Computed values

crystal  space group  system  theory  remark  result  measured
AgHoTe2  P-421m  holes  HSE  -  highest power factor over relaxation time (300 K) 7.5 ×10¹⁰ W/(m K² s); highest power factor over relaxation time (600 K) 29 ×10¹⁰ W/(m K² s); highest power factor over relaxation time (900 K) 60 ×10¹⁰ W/(m K² s)  -
ordered AlSb0.125As0.875  F-43m  -  r²SCAN + SOC  -  undoped conductivity over relaxation time (600 K) 1.8e-05 ×10¹⁸ per Ω m s; undoped conductivity over relaxation time (900 K) 0.0021 ×10¹⁸ per Ω m s  -
AuGeIn2Sr  I4mm  -  r²SCAN  -  highest phonon energy 25 meV  -
O7Ti2Y2  C2/m  at 300 K  r²SCAN  -  lattice thermal conductivity 3.6 W/(m K); isotopically pure lattice thermal conductivity 3.7 W/(m K); lattice thermal conductivity in 100 nm grains 2.8 W/(m K); lattice thermal diffusivity 1.7 mm²/s; isochoric heat capacity 2.14 MJ/(m³ K)  O7Ti2Y2 (Fd-3m): thermal conductivity = 2.8 W/(m K) (single crystal, 295 K)
Sr2CoZnN  P4/mmm  -  r²SCAN  -  resistivity times mean free path along worst axis 26.0 ×10⁻¹⁶ Ω m²  -
η-Fe3Mo3N  Fd-3m  -  r²SCAN  -  electrons per atom (filled shells, Mo 4d) 5.1; band centre from the Fermi level (filled shells, Mo 4d) -2.77 eV; electrons per atom (filled shells, Fe 3d) 6.7; band centre from the Fermi level (filled shells, Fe 3d) -2.80 eV; electrons per atom (filled shells, N 2p) 4.0; band centre from the Fermi level (filled shells, N 2p) -6.52 eV  -
GeNb4Te4  Pbam  -  r²SCAN+rVV10  -  nearest neighbours (Ge–Ge) 2.44 Å; nearest neighbours (Ge–Nb) 2.65 Å; nearest neighbours (Nb–Te) 2.83 Å  -
Ga16Rh3  Ccce  -  r²SCAN  -  states at the Fermi level 0.21 per eV per atom  -
germanium/AlPSb (31.25% Sb) heterostructure on Ge(110)  -  -  HSE06 + SOC  this method failed a lab check: barrier for electrons  electron barrier from the first layer into the second -0.182 eV  -
brannerite-type O6V2Zn  -  -  LDA  -  hole mass (harmonic mean over directions) 1.152 m_e  -
GaMg2N4Sb  Pmn21  -  r²SCAN  -  r2SCAN gap without the coupling 1.86 eV  -
Mg2TiPb  P4/mmm  -  SG4  -  lowest optical phonon at the zone centre (negative if imaginary) 138.3 cm⁻¹  -